Simulation summary

BeB2Te4 (I-4) was studied in r2SCAN+rVV10, where its min ω_opt(Γ) equals 98 1/cm and its highest Γ-point phonon frequency including LO–TO splitting equals 567 1/cm.
Within r2SCAN+U+V (U and V by linear response), KMn₂AsS (Cmcm) (element: Mn) is found to have a highest r2SCAN+U+V on-site magnetic moment of 4.31 μ_B.
Within r2SCAN+U, NaMnGa₂O₅ (P1̄) is found to have a ρ of 4.34 g/cm^3 and a formation energy ΔE_cp relative to the most competing phases of 35 meV/atom.
Within GW (G₀W₀@LDA), B1 lithium fluoride is found to have a theoretical lowest direct bandgap of 13.99 eV. Measurements on LiF (Fm-3m) find a band gap of 13.6 eV (direct).
Within DFT (r2SCAN), LaCrAsO (P4/nmm) is found to have a maximum magnetic moment on an individual atom of 3.09 μ_B, a magnetization of 0.00 T, an absolute spin polarisation at the Fermi level of 0.0 % and an energy advantage of parallel spin alignment over the best alternative arrangement of -171 meV per magnetic atom. In the lab, it shows an ordered moment of 1.57 μB (ZrCuSiAs-type tetragonal, for Cr, 300 K, powder neutron diffraction).
Within DFT-PBEsol, L12 LaPd₃ is found to have a ρ of 10.63 g/cm^3, a ⟨d_NN⟩ of 2.935 angstrom, a cell parameter a of 4.151 angstrom and a mean Pd-site bond distance (CN = 12) of 2.935 angstrom. Experiment gives LaPd3 (Pm-3m) a = 4.225 Å (diffraction).
Within r2SCAN with spin-orbit coupling, tetragonal zircon bismuth vanadium tetraoxide is found to have a VBM spin splitting (r2SCAN) of 0.000 meV, a Rashba parameter at the VBM (r2SCAN) of 0.00 eV Å, a r2SCAN spin splitting at the conduction band minimum of 0.000 meV, a Rashba parameter at the conduction band minimum (r2SCAN) of 0.00 eV Å and a valley splitting Δ_v of the valence band edge at the r²SCAN level of 0.000 meV.
Within DFT (r2SCAN), magnesium wolframate (Cmcm) is found to have a ρ of 5.70 g/cm^3 and a cohesive energy (E_coh) of 6.10 eV atom⁻¹. Measurements on MgWO4 (P2/c) find a density of 6.841 g/cm³.
L11 PtAg (R-3m) was studied in anisotropic Eliashberg theory in PBEsol, where its anisotropic Eliashberg T_c equals 0.0 K.
Within DFT-PBE, simple cubic elemental antimony is found to have an average volume per atom of 30.1 Å3/atom. In the lab, it shows a volume of 31.55 Å³/atom (diffraction).
Within r2SCAN+U, cryolite-type sodium hexafluoronickelate(III) is found to have a ρ of 3.38 g/cm^3 and a formation energy ΔE_cp relative to the most competing phases of -5 meV/atom.
Within DFT (r2SCAN), clinopyroxene NaGe₂VO₆ is found to have a maximum magnetic moment on an individual atom of 1.50 μ_B, a magnetization of 0.00 T and an energy advantage of parallel spin alignment over the best alternative arrangement of -6 meV per magnetic atom.
Within r2SCAN+rVV10, In₂GaSbSe₃ (P3m1) is found to have a net magnetization of 0.00 μ_B/atom.
L21 DyAg₂In was studied in DFT-PBE, where its ρ equals 9.55 g/cm^3, its formation energy ΔE_cp relative to the most competing phases equals -38 meV/atom and its electronic density of states at the Fermi level N(E_F) equals 0.36 per eV per atom.
Within DFT (r2SCAN), CsGaOCl₂ (Pbcm) (temperature: 300) is found to have a four-phonon (4ph) share of scattering among the phonons responsible for heat transport at 300 K from the Peierls–Boltzmann equation in r2SCAN of 18 % and a phonon MFP at 50% of cumulative κ_L at 300 K from the Boltzmann transport equation with r2SCAN of 5.2 nm.
Within hybrid DFT (HSE06), Na₂ScAgBi₂ (P4̄m2) is found to have a theoretical smallest direct band-gap energy E_g,dir of 1.24 eV and a theoretical band-gap energy (incl. SOC) of 0.96 eV.